Simulation summary

HSE06@PBE predicts that BaCO$_3$ (R3m) has a computed bandgap of 6.50 eV.
LDA gives AgMgSb (F$\bar{4}$3m) a DOS within ~0.2 eV of E$_F$ of 0.159 states/eV per atom and a ⟨v$_F$⟩ of 7.298 10⁵ m/s.
GFN1-xTB (tight binding) predicts that 2H-Si (+2.4% uniaxial strain along [11-20]) has a V/N of 22.3 Å³/atom. In the lab, unstrained Si (Fd-3m) shows a volume of 20.02 Å³/atom (300 K, diffraction).
BLYP gives antifluorite Cl$_6$K$_2$Pt(110) (3.4 Å film) a computed minimum direct energy gap of 2.282 eV.
r2SCAN predicts that Ce$_2$Pt$_4$RhSi$_3$ (P4/nmm) (remark: the magnetic order is undecided) has a magnetization M of 0.06 Bohr magnetons per atom.
PBEsol predicts that HgMg$_2$SSe$_2$ (I$\bar{4}$m2) has a frequency of the lowest Γ-point optical mode (negative values denote imaginary frequencies) of 32.72 cm⁻¹.
r2SCAN predicts that Ca$_2$MnO$_3$ (Fddd) has a ΔH$_f$ of -2.74 eV/atom.
CHGNet 0.3.0 (machine-learned potential) predicts that cassiterite (O$_2$Sn) (-2% biaxial strain in the (001) plane) has a V/N of 12.3 Å³/atom. Experiment gives unstrained O2Sn (P42/mnm) a volume of 11.92 Å³/atom (diffraction).
r2SCAN gives B$_2$CoV (Pnma) a v$_F$ (rms) of 1.57 10⁵ m/s.
r2SCAN gives Li2SrSiO4 (P3121) a density ρ of 3.56 g/cc, an E$_{hull}$ (compound itself excluded from the hull) of -20 meV atom⁻¹ and an atomisation energy per atom of 5.52 eV/atom.
r2SCAN predicts that AlB$_2$N$_2$P (P3m1) (+0.75% biaxial strain in the (0001) plane) has an E(ε) − E(0) of 1.471 meV atom⁻¹ and an average in-plane stress (tensile positive) of 3.564 GPa.
r2SCAN gives zinc-blende CdSe (F-43m) (remark: doubtful: it includes the strain energy of another functional's geometry) a ΔE relative to the WZ phase of 0.14 meV atom⁻¹.
r2SCAN predicts that Ca$_2$CuZn (Amm2) has a ΔH$_f$ of -0.18 eV/atom.
EAM (force field) predicts that Au has an aggregate compressional wave velocity V$_P$ of 3.253 km/s, a polycrystalline shear wave velocity of 1.196 km/s and a Debye temperature from elastic constants of 157.2 K. When it is measured, the longitudinal speed of sound is 3.24 km/s (polycrystal, 295 K), the transverse speed of sound is 1.2 km/s (polycrystal, 295 K) and the Debye temperature is 162.3 K (compiled low-temperature limit).
r²SCAN+rVV10 gives CsHg4P3 (P4/mmm) a ΔH$_f$ of 0.06 eV/atom.
LDA predicts that 1T-S$_2$Ti (-1% biaxial strain in the (0001) plane) has a frequency of the lowest Γ-point optical mode (negative values denote imaginary frequencies) of 209.2 cm⁻¹.